GaPTeS3 (space group P1)
functional: r²SCAN+rVV10
incompressibility: 26 GPa

Pd6GeAs2 (space group P-62m)
functional: r2SCAN
incompressibility: 160 GPa

Ta$_{4}$Fe$_{5}$Zn (space group No. 123)
functional: r2SCAN
incompressibility: 191 GPa

La$_{4}$AsTe$_{7}$ (space group No. 115)
functional: r²SCAN+rVV10
incompressibility: 61 GPa

K$_{2}$TlAsBr$_{6}$ (space group No. 146)
functional: SevenNet-l3i5 (machine-learned potential)
incompressibility: 10 GPa

Lu$_{2}$CoGe$_{2}$ (space group No. 12)
functional: r2SCAN
incompressibility: 103 GPa

Ru3Ga2Al (space group Cmmm)
functional: r2SCAN
incompressibility: 226 GPa

zircon-type terbium orthovanadate
functional: MS2
incompressibility: 141 GPa
lab value: bulk modulus 122 GPa (zircon, powder, 300 K, high-pressure synchrotron XRD)